Calculated properties

PbO2 (space group I4_1/amd); HSE06 (remark: doubtful); calculated band gap 0.79 eV [expt.: PbO2 (β, P42/mnm): optical gap = 1.7 eV]
In4GaB2P7 (space group Imm2), biaxially strained by +1% in the (010) plane; r²SCAN; median energy of optical transitions 4.407 eV; strain energy 1.848 meV per atom; average in-plane stress (tensile positive) 1.517 GPa
trirutile CoSb2O6(1 0 0), terminated by 3 O, with CoSb2 beneath, from the bulk band edges; r²SCAN+U; VBM depth below vacuum 7.90 eV
SrGaTaO5 (space group C2/c); r²SCAN; effective mass of holes in the [101] direction 2.1 m0; hole mass 4° off [10−1] 2.9 m0; m_h* along b 8.3 m0
ordered Mg0.5Zn0.5S0.75Te0.25 (space group R3m); SevenNet-l3i5 (machine-learned potential); elastic constant C44 11.44 GPa; polycrystalline Poisson's ratio ν (Hill average) 0.359; polycrystalline P-wave velocity 4.541 km s⁻¹; transverse elastic wave velocity in the polycrystal 2.132 km s⁻¹; elastic Debye temperature θ_D 247.8 K
C21H21ClSn (space group R3); r²SCAN+rVV10; average volume per atom 10.5 A^3/atom [expt.: volume = 11.15 Å³/atom (298 K, diffraction)]
GdIr2B2(1 1 1) (space group Fddd); RPBE; adsorption energy of OH calculated with the RPBE functional -1.30 eV; adsorption energy of OOH calculated with the RPBE functional 2.01 eV; RPBE adsorption energy difference (OH minus OOH) -3.303 eV
Nb2Mo2AgCu3 (space group P4mm), biaxially strained by +1.6% in the (001) plane; r²SCAN; average volume per atom 15.5 A^3/atom
WSi2N4 (space group R3m), scheme: MBD-FI, parts: layers; HSE06+TS (on r²SCAN+rVV10's structures); HSE06+TS exfoliation energy 49.4 meV/Å^2
Tb5YN4 (space group P-3m1); r²SCAN; energy relative to competing phases 30 meV per atom; Fermi-level density of states 0.24 per eV per atom
TiAl7 (space group Fm-3m); PET-OMat-S (machine-learned potential); average volume per atom 16.2 A^3/atom
TaV2Ga (space group P4/mmm); r²SCAN; D(E_F) with spin-orbit interaction 0.32 per eV per atom
pyrite-type CoTe2; r²SCAN; mean Bader charge on cobalt atoms 0.25 e; mean Bader charge on tellurium atoms -0.13 e
tetragonal Ga2AsP(100) [zincblende (110)] on top of cubic CaS(100); r²SCAN+rVV10 with HSE06 band edges; valence band offset (Ga2AsP relative to CaS) 1.10 eV; conduction band offset (Ga2AsP relative to CaS) -0.54 eV
LaCu2F6 (space group C2/m); r²SCAN; phonon free energy at 50 K 38 meV per atom; phonon free energy at 100 K 34 meV per atom; phonon free energy at 200 K 17 meV per atom; phonon free energy at 298 K -10 meV per atom; phonon free energy at 600 K -135 meV per atom; phonon free energy at 1000 K -360 meV per atom
Cs2NaPmCl6 (space group Fm-3m); r²SCAN+rVV10 shifted to the HSE06 gap; E_onset (direct absorption, α = 10/μm) 6.63 eV; direct optical absorption coefficient α at λ = 589 nm 0.00 per μm; ideal solar conversion efficiency of a 0.5 micron thick PV cell without phonon-assisted absorption 0.0 %